Computed values

Crystal & Symmetry & Method & Average volume per atom [A^3/atom] & expt. \\
\hline
Sm2Rh2Pb & P4/mbm, tetragonal & r2SCAN & 22.2 & - \\
Na4HgP2 & R-3m, rhombohedral & r2SCAN+rVV10 & 25.7 & volume 26.32 Å³/atom (diffraction) \\
calcium metagermanate wollastonite & - & r2SCAN+rVV10 & 14.3 & volume 14.31 Å³/atom (diffraction) \\
NaAu3Bi2 & P3m1, trigonal & PBE & 26.2 & - \\
Y2Pt3Ge5 & Ibam, orthorhombic & r2SCAN & 18.6 & - \\
TlBiInF7 & Cm, monoclinic & r2SCAN+rVV10 & 15.2 & - \\
RbK7GaSn & P3m1, trigonal & r2SCAN & 63.0 & - \\
EuCuScTe3 & Cmcm, orthorhombic & HSE06 & 27.6 & - \\